compound & symmetry & system & experimental value & functional & K$_0$ [GPa] \\
\hline
monoclinic palladium silicide (Pd$_5$Si) & #12 & - & - & r²SCAN & 176 \\
orthorhombic magnesium niobium nitride (MgNb$_3$N$_4$) & #65 & - & - & r²SCAN & 284 \\
tetragonal calcium magnesium nitride (Ca$_8$MgN$_4$) & #87 & - & - & r²SCAN & 49 \\
Fe7InN2 & Fm-3m & - & - & r²SCAN & 194 \\
tetragonal zirconium telluride (Zr$_3$Te$_2$) & #139 & - & - & r2SCAN+D4 & 47 \\
trigonal zirconium tin platinum sulfide (Zr$_2$Sn$_2$PtS$_{10}$) & #164 & - & - & rVV10 & 40 \\
Rb2GeS3 & C2/m & - & - & r2SCAN+rVV10 & 20 \\
orthorhombic tantalum tungsten molybdenum nitride (Ta$_2$WMoN$_4$) & #25 & - & - & MACE-MPA-0 (machine-learned potential) & 430 \\
orthorhombic digallium trisulfide & #36 & - & Ga2S3 (Cc): bulk modulus = 49 GPa (powder, high-pressure X-ray diffraction data of Lai et al.) & r2SCAN+rVV10 & 44 \\
gamma-magnesium dihydride & - & started as Pca21 & bulk modulus = 44 GPa (295 K) & r²SCAN & 52 \\
TaPd2Zn & P4/mmm & - & - & PBEsol & 194 \\
monoclinic LiIn$_2$Te$_3$I & #8 & - & - & PET-OMAD-S (machine-learned potential) & 16 \\